DFT results

- DyFeB₄ [Pbam]: r²SCAN B0 199 GPa
- α-SrGeO₃: r²SCAN B0 71 GPa [experimental value: SrGeO3 (Pm-3m): bulk modulus 194 GPa (powder X-ray diffraction in a diamond anvil cell)]